Simulation summary

Compound & Symmetry & Case & Method & Remark & Result & expt. \\
\hline
Ba3Au9Sn2 & Immm & - & DFT (r2SCAN) & - & energy above hull 57 meV/atom; cohesive energy 3.66 eV/atom; states at Fermi level 0.32 per eV per atom; unenhanced Sommerfeld coefficient 10.5 mJ/(mol K²); density 11.65 g/cm³; formation energy with spin-orbit coupling -0.544 eV/atom & - \\
orthorhombic Ru$_{5}$PtGa$_{6}$ & Immm, no. 71 & - & DFT (r2SCAN) & - & energy above hull 0.0 meV/atom; cohesive energy 4.94 eV/atom; states at Fermi level 0.50 per eV per atom; unenhanced Sommerfeld coefficient 14.2 mJ/(mol K²); density 11.38 g/cm³; formation energy with spin-orbit coupling -0.412 eV/atom & - \\
cubic Ti$_{3}$CrFe$_{2}$N & Fd-3m, no. 227 & double counting: fixed, bands: pbesol, kelvin: 600 & PBEsol+DMFT at 600 K with a fixed double counting & - & magnetic ions' share of the states at the poorer edge of the gap by DMFT, taken as 0 if there is no gap or a wide band sets it 0.00 %; electronic heat capacity coefficient by DMFT 16.1 mJ/(mol K²) & - \\
rhombohedral Ca$_{2}$Ni$_{3}$As & R-3m, no. 166 & - & PBEsol+DMFT & - & electronic heat capacity coefficient γ 8.322 mJ/(mol K²) & - \\
Ag2In8Ga & C2/m & - & DFT (r2SCAN) & - & cohesive energy 2.51 eV/atom; states at Fermi level 0.36 per eV per atom; unenhanced Sommerfeld coefficient 9.3 mJ/(mol K²); density 7.42 g/cm³ & - \\
orthorhombic Sr$_{2}$MgZn$_{5}$ & Cmcm, no. 63 & - & DFT (r2SCAN) & - & energy above hull 73 meV/atom; cohesive energy 1.74 eV/atom; states at Fermi level 0.58 per eV per atom; unenhanced Sommerfeld coefficient 11.04 mJ/(mol K²); density 4.75 g/cm³ & - \\
glassy As$_{12}$Te$_{50}$S$_{38}$ & - & - & r2SCAN+rVV10 & a learned potential made the glass & vibrational entropy at 300 K 5.14 k_B per atom; zero-point energy 26.9 meV/atom & - \\
hexagonal Hf$_{6}$NiGe$_{2}$ & P-62m, no. 189 & - & DFT (r2SCAN) & - & energy above hull 31 meV/atom; cohesive energy 6.18 eV/atom; states at Fermi level 0.74 per eV per atom; unenhanced Sommerfeld coefficient 15.75 mJ/(mol K²); density 12.42 g/cm³; formation energy with spin-orbit coupling -0.562 eV/atom & - \\
Al & - & - & DFT (PBEsol) & - & mean linear thermal expansion coefficient at 300 K 19.70 10⁻⁶/K; mean Grüneisen parameter at 300 K 2.046; heat capacity at constant pressure at 300 K 23.89 J/(mol K); entropy at 298.15 K 26.98 J/(mol K) & linear thermal expansion coefficient 23.9 10⁻⁶/K (fcc, 293 K), Grüneisen parameter 2.17 (293 K, from expansion), heat capacity 24.3 J/(mol K) (300 K), standard entropy 28.33 J/(mol K) (298.15 K) \\
tetragonal Pa$_{3}$Hg & P4/mmm, no. 123 & - & DFT (r2SCAN) & - & energy above hull 0.0 meV/atom; cohesive energy 4.93 eV/atom; states at Fermi level 1.69 per eV per atom; unenhanced Sommerfeld coefficient 15.96 mJ/(mol K²); density 15.32 g/cm³; formation energy with spin-orbit coupling -0.060 eV/atom & - \\
rhombohedral SrCaPdZn & R3m, no. 160 & - & r2SCAN+rVV10 & - & energy above hull 32 meV/atom; cohesive energy 3.01 eV/atom; states at Fermi level 0.53 per eV per atom; unenhanced Sommerfeld coefficient 5.00 mJ/(mol K²); density 4.08 g/cm³ & - \\
hexagonal PbTa$_{3}$S$_{6}$ & P6$_{3}$/mcm, no. 193 & - & DFT (r2SCAN) & - & energy above hull 0.0 meV/atom; cohesive energy 5.63 eV/atom; states at Fermi level 0.26 per eV per atom; unenhanced Sommerfeld coefficient 6.2 mJ/(mol K²); density 7.17 g/cm³; formation energy with spin-orbit coupling -1.161 eV/atom & - \\
orthorhombic TaNbCN & Pmma, no. 51 & - & PBEsol+DMFT & - & electronic heat capacity coefficient γ 4.008 mJ/(mol K²) & - \\
rhombohedral LiSr$_{4}$Tm$_{3}$Se$_{8}$ & R-3m, no. 166 & - & r2SCAN+rVV10 & - & energy above hull 38 meV/atom; states at Fermi level 0.22 per eV per atom; unenhanced Sommerfeld coefficient 8.3 mJ/(mol K²); density 6.04 g/cm³ & - \\
tetragonal La$_{4}$ZrP$_{5}$ & I4, no. 79 & - & r2SCAN+rVV10 & - & energy above hull 61 meV/atom; cohesive energy 5.77 eV/atom; states at Fermi level 0.23 per eV per atom; unenhanced Sommerfeld coefficient 5.4 mJ/(mol K²); density 5.23 g/cm³ & - \\
monoclinic CaPt$_{2}$Al$_{3}$ & C2/m, no. 12 & - & DFT (r2SCAN) & - & energy above hull 37 meV/atom; cohesive energy 5.04 eV/atom; states at Fermi level 0.34 per eV per atom; unenhanced Sommerfeld coefficient 4.80 mJ/(mol K²); density 7.76 g/cm³; formation energy with spin-orbit coupling -0.984 eV/atom & - \\
orthorhombic Hf$_{3}$MoC$_{3}$N & Amm2, no. 38 & - & PBEsol+DMFT & - & electronic heat capacity coefficient γ 8.176 mJ/(mol K²) & - \\
tetragonal LaPd$_{2}$Ge$_{2}$ & I4/mmm, no. 139 & - & DFT (r2SCAN) & - & vibrational entropy (50 K) 31.0 J/(mol K); vibrational entropy (100 K) 83.0 J/(mol K); vibrational entropy (200 K) 156.5 J/(mol K); vibrational entropy (298 K) 204.0 J/(mol K); vibrational entropy (600 K) 289.5 J/(mol K); vibrational entropy (1000 K) 353.0 J/(mol K) & - \\
cubic ZrPtZn$_{2}$ & F-43m, no. 216 & - & DFT (r2SCAN) & - & energy above hull 50 meV/atom; cohesive energy 4.23 eV/atom; states at Fermi level 0.39 per eV per atom; unenhanced Sommerfeld coefficient 3.68 mJ/(mol K²); density 10.72 g/cm³; formation energy with spin-orbit coupling -0.648 eV/atom & - \\
amorphous Al60La40 oxide & - & - & r2SCAN+rVV10 & a learned potential made the glass & vibrational entropy at 300 K 2.25 k_B per atom; zero-point energy 74.6 meV/atom & - \\
monoclinic VPd$_{2}$NiGe$_{2}$ & P2$_{1}$/m, no. 11 & - & PBEsol+DMFT & - & electronic heat capacity coefficient γ 11.574 mJ/(mol K²) & - \\
orthorhombic ScPdGe & Pnma, no. 62 & - & DFT (r2SCAN) & - & energy above hull 15 meV/atom; cohesive energy 4.96 eV/atom; states at Fermi level 0.55 per eV per atom; unenhanced Sommerfeld coefficient 3.87 mJ/(mol K²); density 7.20 g/cm³ & ScPdGe (P-62m): Sommerfeld coefficient 6.39 mJ/(mol K²) (from 1 to 5 K, from the heat capacity, on a polycrystal) \\
rhombohedral Cd$_{4}$SeS$_{3}$ & R3m, no. 160 & - & r2SCAN+rVV10 & - & isochoric heat capacity (50 K) 74.4 J/(mol K); isochoric heat capacity (100 K) 128.0 J/(mol K); isochoric heat capacity (200 K) 173.6 J/(mol K); isochoric heat capacity (298 K) 186.4 J/(mol K); isochoric heat capacity (600 K) 196.0 J/(mol K); isochoric heat capacity (1000 K) 198.4 J/(mol K) & - \\
tetragonal ScNbPd$_{14}$ & P4/mmm, no. 123 & - & DFT (r2SCAN) & - & energy above hull 36 meV/atom; cohesive energy 4.60 eV/atom; states at Fermi level 0.94 per eV per atom; unenhanced Sommerfeld coefficient 35.5 mJ/(mol K²); density 11.1 g/cm³ & - \\